1. ferroelectric lithium metatantalate: HSE06, corrected for spin-orbit coupling calculated energy gap 5.31 eV; vs experiment: band gap = 4.8 eV (powder, UV-vis diffuse reflectance)